Simulation summary

compound  space group  case  method  remark  result  experimental value
K2PbCl4  #55  -  hybrid DFT (HSE06)  -  calculated lowest direct bandgap 4.73 eV  -
VGe2  #180  -  SevenNet-l3i5 (machine-learned potential)  -  minimum optical phonon frequency ω_min at the Γ point (imaginary modes negative) 94.71 1/cm  -
RbLi2SbBr6  R-3  -  hybrid DFT (HSE06)  -  calculated minimum vertical band gap 3.742 eV  -
Na2Co5Mo4O16Cl4  P-1  -  r²SCAN+U  -  K/G 2.36; longitudinal sound velocity v_L 5.16 km s⁻¹; S-wave velocity V_S 2.69 km s⁻¹; mean sound velocity v_m 3.01 km s⁻¹; T_Debye 360 K; minimum lattice thermal conductivity κ_min 0.95 W/mK  -
CuTi2Se4  #12  -  DFT (r2SCAN)  -  Cu-3d N(E_F) per eV per Cu atom 0.13; Ti-3d N(E_F) per eV per Ti atom 1.46; Se-4p N(E_F) per eV per Se atom 0.12  -
IrAuS4  #10  -  MACE-MPA-0 (machine-learned potential)  -  ΔH_f -0.2 eV/atom  -
amorphous Fe76B14Co10  -  -  DFT (r2SCAN)  a learned potential made the glass; some cells are partly ordered  harmonic lattice specific heat C_V at 500 K 0.476 J/(g K); harmonic lattice specific heat C_V at 600 K 0.483 J/(g K)  -
ZnYScSSe3  #1  on the lattice of ZnScInSSe3  DFT (r2SCAN)  -  minimum optical phonon frequency ω_min at the Γ point (imaginary modes negative) 67.47 1/cm; mean electronic dielectric constant ε_∞ 5.625; directionally averaged long-wavelength refractive index 2.372  -
Ag2SbSeS2  #36  -  r²SCAN+rVV10  -  ΔH_f -0.1 eV/atom  -
VFe  #123  -  PET-OMat-S (machine-learned potential)  -  volume 12 Å^3/atom  VFe (Pm-3m): volume 12.32 Å³/atom (diffraction)
P21/c As2S3(010) on Fm-3m SrSe(100)  -  -  r²SCAN+rVV10  -  work of separation W_sep 0.42 J m-2; minimum interfacial distance 3.05 angstrom; interface dipole Δ 0.52 eV  -
Ca4BiAsO  #107  -  r²SCAN + SOC  -  thermopower S (undoped, a direction, 600 K) -37 uV/K; thermopower S (undoped, a direction, 900 K) -33 uV/K; undoped c-axis Seebeck coefficient at 600 K -363 uV/K; undoped c-axis Seebeck coefficient at 900 K -256 uV/K  -
Ti6Ge2Sb  #189  -  DFT (r2SCAN)  -  number of electrons in occupied 3d states per Ti atom 3.0; occupied Ti 3d band center relative to the Fermi level -1.47 eV; number of electrons in occupied 4s states per Ge atom 1.4; occupied Ge 4s band center relative to the Fermi level -9.10 eV; number of electrons in occupied 4p states per Ge atom 3.3; occupied Ge 4p band center relative to the Fermi level -2.98 eV  -
Na4CuPoO6  #15  -  r²SCAN+U  -  energy above the hull (EAH) 0.0 meV per atom; D_calc 5.17 g/cm³; formation enthalpy with spin-orbit coupling -1.403 eV/atom  -
InGaPSb  #47  -  WC  doubtful: it includes the strain energy of another functional's geometry  ΔH_f 0.2 eV/atom  -
MnFeCo2Ni8  Fmm2  -  DFT-PBEsol  -  bulk modulus 212 GPa  -
InGaAl3As5  Imm2  -  hybrid DFT (HSE06)  -  calculated band-gap energy 1.8 eV  -
rutile SnO2  #136  point defect B_O  r²SCAN with HSE06 band edges  further charges may be stable  N_unpaired (q = +3) 0.00; N_unpaired (q = +2) 1  -
Ba2OsInO6  #225  point defect V_O⁰, 40-atom cell  DFT (r2SCAN)  not the ground state  net spin magnetic moment per cell 12 Bohr magnetons; largest atomic spin magnetic moment 1.575 Bohr magnetons  -
C14H28N4O18S2V2  P-1  -  r²SCAN+rVV10  -  largest sphere-integrated spin magnetic moment 0.69 Bohr magnetons  -
hexagonal BN  -  point defect Ru_B  r²SCAN+rVV10 with HSE06 band edges  -  charge-state transition level (−/2−) referenced to the VBM 5.26 eV; charge-state transition level (2−/3−) referenced to the VBM 5.44 eV  -
wurtsalt ZnZrN2  -  -  hybrid DFT (HSE06)  -  volume 12 Å^3/atom  -
Fd-3m LaRh2(100) on Pnma PtSi(011)  -  -  r²SCAN+rVV10  -  work of separation W_sep 3.41 J m-2; minimum interfacial distance 2.28 angstrom; ΔΦ (LaRh2 relative to PtSi) -1.76 eV  -
Ti8SnGeN4O2  Imm2  -3.6% biaxial strain in the (001) plane  DFT (r2SCAN)  -  cell length a 2.930 angstrom; unit-cell edge length b 22.47 angstrom; unit cell dimension c 5.417 angstrom; D_calc 6.167 g/cm³; mean nearest-neighbour distance 2.141 angstrom; distance from oxygen to the closest atom in its first coordination shell 2.177 angstrom  -
CsTlCdBr4  P21/m  -  r²SCAN+rVV10  -  energy above the hull (EAH) 44 meV per atom; E_coh 2.78 eV/atom; D_calc 5.13 g/cm³; formation enthalpy with spin-orbit coupling -1.270 eV/atom  -
Sc3MgFe8  #160  -  DFT (r2SCAN)  -  elastic constant C11 208 GPa; elastic constant C12 72.5 GPa; elastic constant C13 62.5 GPa; elastic constant C33 215 GPa; elastic constant C44 56.1 GPa; elastic constant C14 -13.7 GPa  -
MgIn2Se4  #111  -  DFT (LDA)  -  harmonic average of the effective mass of holes over crystal directions 0.330 m_e  -
K3GdBr6  #5  -  r²SCAN+rVV10 shifted to the HSE06 gap  -  zero-frequency electronic refractive index 1.60; clamped-ion dielectric permittivity ε(∞) 2.57; optical constant n at 589 nm 1.62; long-wavelength birefringence 0.009; birefringence at 589 nm 0.010; V-number 43  -
ThZnAsN  #166  -  DFT (r2SCAN)  -  shortest Th–N distance 2.35 angstrom; shortest Zn–As distance 2.47 angstrom  -
ZnPdTeO6  #163  -  DFT (r2SCAN)  -  in-plane (ab) hole effective mass 4.8 m_e; effective hole mass along the crystallographic c axis 2.1 m_e  -
YbPt5  #191  -  DFT (r2SCAN)  -  cell length a 5.318 angstrom; unit cell dimension c 4.392 angstrom; D_calc 17.73 g/cm³; mean nearest-neighbour distance 2.734 angstrom; distance from platinum to the closest atom in its first coordination shell 2.659 angstrom; maximum first-shell Pt–neighbour separation r_max 2.679 angstrom  -
ScHfCoCu  #216  -  DFT (r2SCAN)  -  logarithmic volume derivative of the magnetic moment 1.82; bulk modulus −V(∂P/∂V) 121 GPa  -